DFT results

According to PBE, CsCl-type LiAg (Pm-3m) has a N(E) within ~0.2 eV of EF of 0.292 states/eV per atom, an avg. Fermi velocity vF of 9.392 10⁵ m/s, a direction-averaged Drude plasma frequency of 7.489 eV and a ρ0λ averaged over transport directions of 9.917 10⁻¹⁶ Ω m².
At the PBE level, Sn4Ni3(001) surface (C2/m, monoclinic) (15.0 Å thick film) shows a N(E) within ~0.2 eV of EF of 0.561 states/eV per atom.
When unstrained Mn3SnC (cubic antiperovskite, Pm-3m) is measured, the ordered moment is 2.5 μB (for Mn, 6 K, neutron powder diffraction). At the PBEsol level, Mn3SnC (Pm-3m) (+2.4% biaxial strain in the (111) plane, other dimensions held) shows a N(E) within ~0.2 eV of EF of 0.847 states/eV per atom, a spin polarization P close to the Fermi level of -33.50 %, a largest atomic spin magnetic moment of 1.149 μB and an average in-plane stress (σxx + σyy)/2 (tensile > 0) of 11.48 GPa.
At the LDA (VWN) level, Sn2CuPd (P-3m1, trigonal) shows a N(E) within ~0.2 eV of EF of 0.330 states/eV per atom and an avg. Fermi velocity vF of 10.14 10⁵ m/s.
According to PBEsol, white tin (Sn) (pressure: 6 GPa) has a N(E) within ~0.2 eV of EF of 0.421 states/eV per atom, an avg. Fermi velocity vF of 13.63 10⁵ m/s, a direction-averaged Drude plasma frequency of 9.621 eV, an ab-plane unscreened plasma frequency of 9.855 eV, a bare c-axis plasma frequency ωp,c of 9.135 eV and a ρ0λ averaged over transport directions of 7.819 10⁻¹⁶ Ω m².
According to PBEsol, Al2NP (P-4m2) has a N(E) within ~0.2 eV of EF of 0.103 states/eV per atom, an isotropic shear modulus μ (Hill approximation) of 59.36 GPa, a Hill Young's modulus EH of 153.7 GPa, an elastic constant C11 of 196.8 GPa, an elastic constant C12 of 80.70 GPa and an elastic constant C13 of 101.7 GPa.
According to PBEsol, GaBa2SbS6 (Fm-3m, cubic) has a N(E) within ~0.2 eV of EF of 0.453 states/eV per atom.
At the LDA level, a sheet of MoReSe4 (Cm) (2 layers) shows a N(E) within ~0.2 eV of EF of 0.423 states/eV per atom.
According to PBE, Ru3Cu (P4/mmm, tetragonal) (lattice fixed to that of CuAl3) has a N(E) within ~0.2 eV of EF of 1.532 states/eV per atom and an avg. Fermi velocity vF of 3.245 10⁵ m/s.
At the LAK level, WGeC2 (R3m, rhombohedral) shows a N(E) within ~0.2 eV of EF of 0.329 states/eV per atom and an avg. Fermi velocity vF of 4.294 10⁵ m/s.
At the LDA level, TeSe3 (R-3c, rhombohedral) shows a N(E) within ~0.2 eV of EF of 0.536 states/eV per atom.
According to PBE, beta-brass (CuZn) (Pm-3m) has a N(E) within ~0.2 eV of EF of 0.244 states/eV per atom, an avg. Fermi velocity vF of 12.91 10⁵ m/s, a direction-averaged Drude plasma frequency of 9.763 eV and a ρ0λ averaged over transport directions of 7.029 10⁻¹⁶ Ω m².
According to r2SCAN, AlB2-type YB2 (P6/mmm, hexagonal) has a N(E) within ~0.2 eV of EF of 0.288 states/eV per atom, an avg. Fermi velocity vF of 6.477 10⁵ m/s, a direction-averaged Drude plasma frequency of 5.213 eV, an ab-plane unscreened plasma frequency of 5.404 eV, a bare c-axis plasma frequency ωp,c of 4.808 eV and a ρ0λ averaged over transport directions of 12.15 10⁻¹⁶ Ω m².
At the AM05 level, HfZrCN (P4/mmm, tetragonal) shows a N(E) within ~0.2 eV of EF of 0.232 states/eV per atom and an avg. Fermi velocity vF of 8.579 10⁵ m/s.
According to vdW-DF-cx, TaNbMoC2 (R3m) (on the lattice of ZrNbMoC2) has a N(E) within ~0.2 eV of EF of 0.572 states/eV per atom.
At the LDA level, a two-dimensional (2D) nanosheet of SnTaS4 (P2/m, monoclinic) (3L) shows a N(E) within ~0.2 eV of EF of 0.401 states/eV per atom.
At the PBEsol level, InAgSe2 (R-3m, rhombohedral) (lattice fixed to that of NaInSe2) shows a N(E) within ~0.2 eV of EF of 0.318 states/eV per atom and an avg. Fermi velocity vF of 4.077 10⁵ m/s.
According to LDA, SnMoSe4 (P-6m2, hexagonal) (lattice fixed to that of MoReSe4) has a N(E) within ~0.2 eV of EF of 0.355 states/eV per atom.
At the LDA level, C15 Al2Y shows a N(E) within ~0.2 eV of EF of 0.603 states/eV per atom.
At the PBE level, HgMnNi2 (Fm-3m, cubic) shows a N(E) within ~0.2 eV of EF of 0.665 states/eV per atom, an avg. Fermi velocity vF of 4.295 10⁵ m/s, a spin polarization P close to the Fermi level of -37.85 % and a largest atomic spin magnetic moment of 3.618 μB.
At the SCAN level, Ru (pressure: 4.5 GPa) shows a N(E) within ~0.2 eV of EF of 0.711 states/eV per atom and an avg. Fermi velocity vF of 7.340 10⁵ m/s.
According to r2SCAN, Mo2TiNb (Cmmm, orthorhombic) (lattice fixed to that of NbWMo2) has a N(E) within ~0.2 eV of EF of 1.042 states/eV per atom, an avg. Fermi velocity vF of 3.945 10⁵ m/s, a direction-averaged Drude plasma frequency of 6.529 eV and a ρ0λ averaged over transport directions of 6.810 10⁻¹⁶ Ω m².
According to LDA, TiSiCN (P4/mmm, tetragonal) has a N(E) within ~0.2 eV of EF of 0.327 states/eV per atom and an avg. Fermi velocity vF of 6.772 10⁵ m/s.
At the LDA (VWN) level, HfAlCN (R3m, rhombohedral) shows a N(E) within ~0.2 eV of EF of 0.047 states/eV per atom.